DFT results

* Au2S (space group Pn-3m), at 1 GPa: rSCAN volume 24.2 Å³/atom [expt.: Au2S (Pn-3m) at ambient pressure: volume = 21.09 Å³/atom (diffraction)]
* rock-salt AsY: DFT (r2SCAN) volume 24.7 Å³/atom [expt.: volume = 24.21 Å³/atom (diffraction)]
* CMoW (space group R3m, rhombohedral): DFT (PBEsol) lattice constant a 2.957 Å, lattice constant c 14.48 Å, density 13.25 g/cm³, mean distance to the nearest neighbour 2.108 Å
* AgPdSbSn (space group P3m1, trigonal): DFT (PBE) formation energy -0.18 eV/atom